Simulation summary

beta-BeO, +2.25% shear strain between [100] and [001] by PBEsol -> longitudinal speed of sound in a polycrystal 11.39 km/s, transverse speed of sound in a polycrystal 6.635 km/s, elastic Debye temperature 1138 K [measured: unstrained BeO (P63mc): longitudinal speed of sound = 11.44 km/s (ceramic, 99.9% pure, 0.6% porosity), transverse speed of sound = 7.03 km/s (ceramic, Thermalox grade, sample density 2.84 g/cm3), Debye temperature = 1180 K (calorimetric)]
T2-MgAl2C2 (P-3m1), +1% uniaxial strain along [11-20] by PBEsol -> longitudinal speed of sound in a polycrystal 9.364 km/s, transverse speed of sound in a polycrystal 5.618 km/s, elastic Debye temperature 821.1 K
rock-salt RbI by PBEsol -> longitudinal speed of sound in a polycrystal 2.233 km/s, transverse speed of sound in a polycrystal 1.205 km/s, elastic Debye temperature 109.7 K [measured: longitudinal speed of sound = 2.25 km/s (at 298 K), transverse speed of sound = 1.2 km/s (at 298 K), Debye temperature = 115 K (measured at about half the Debye temperature)]
ordered AlP0.5Sb0.5 (P-4m2), +1.5% uniaxial strain along [001] by PBEsol -> longitudinal speed of sound in a polycrystal 5.712 km/s, transverse speed of sound in a polycrystal 3.208 km/s, elastic Debye temperature 365.6 K
half-Heusler HfPtGe by MACE-MPA-0 (machine-learned potential) -> longitudinal speed of sound in a polycrystal 4.301 km/s, transverse speed of sound in a polycrystal 2.038 km/s, elastic Debye temperature 253.4 K
ordered CsI0.25Cl0.75 (Im-3m) by LDA -> longitudinal speed of sound in a polycrystal 2.870 km/s, transverse speed of sound in a polycrystal 1.638 km/s, elastic Debye temperature 166.1 K
zinc-blende Si0.5Ge0.5 by LDA -> longitudinal speed of sound in a polycrystal 6.383 km/s, transverse speed of sound in a polycrystal 3.804 km/s, elastic Debye temperature 454.9 K
CoPtAl2 (Fm-3m), on the lattice of CoNiAl2 by MACE-MPA-0 (machine-learned potential) -> longitudinal speed of sound in a polycrystal 6.386 km/s, transverse speed of sound in a polycrystal 2.916 km/s, elastic Debye temperature 429.7 K
rock-salt RbH by PET-OMAD-S (machine-learned potential) -> longitudinal speed of sound in a polycrystal 3.155 km/s, transverse speed of sound in a polycrystal 1.815 km/s, elastic Debye temperature 202.2 K
Al2 Ti1 (Fm-3m) by PET-OMAD-S (machine-learned potential) -> longitudinal speed of sound in a polycrystal 5.444 km/s, transverse speed of sound in a polycrystal 2.183 km/s, elastic Debye temperature 274.1 K
CsCl-type CaPd by PET-OMAD-S (machine-learned potential) -> longitudinal speed of sound in a polycrystal 3.808 km/s, transverse speed of sound in a polycrystal 1.790 km/s, elastic Debye temperature 218.0 K
Cu3 Sn1 (Pm-3m) by PET-OMAD-S (machine-learned potential) -> longitudinal speed of sound in a polycrystal 4.138 km/s, transverse speed of sound in a polycrystal 1.928 km/s, elastic Debye temperature 269.3 K
Pd, at 8 GPa by PET-OMAD-S (machine-learned potential) -> longitudinal speed of sound in a polycrystal 4.773 km/s, transverse speed of sound in a polycrystal 1.846 km/s, elastic Debye temperature 258.4 K [measured: Pd (Fm-3m) at ambient pressure: longitudinal speed of sound = 4.68 km/s; Pd (cubic, Fm-3m) at ambient pressure: transverse speed of sound = 2.005 km/s (0 K); Pd (fcc, Fm-3m) at ambient pressure: Debye temperature = 283 K (0 K, calorimetric)]
Rh, at 10 GPa by PET-OMAD-S (machine-learned potential) -> longitudinal speed of sound in a polycrystal 6.925 km/s, transverse speed of sound in a polycrystal 3.945 km/s, elastic Debye temperature 554.6 K [measured: Rh (Fm-3m) at ambient pressure: transverse speed of sound = 3470 m/s, Debye temperature = 480 K (compiled low-temperature limit); Rh (fcc, Fm-3m) at ambient pressure: longitudinal speed of sound = 6190 m/s (293 K)]
Ag1 Rh3 Sc4 (Im-3m) by PBEsol -> longitudinal speed of sound in a polycrystal 4.996 km/s, transverse speed of sound in a polycrystal 2.176 km/s, elastic Debye temperature 285.1 K
ordered Mo3Si0.5Ge0.5 (Pm-3) by PBEsol -> longitudinal speed of sound in a polycrystal 6.779 km/s, transverse speed of sound in a polycrystal 3.730 km/s, elastic Debye temperature 506.4 K